First-principles data

Compound; Symmetry; lab value; Functional; Volume [Å³/atom]
triclinic TlYI4; P-1; -; r²SCAN; 45.0
spinel Lu2CdS4; -; volume = 23.41 Å³/atom (diffraction); GGA-PBE; 24.5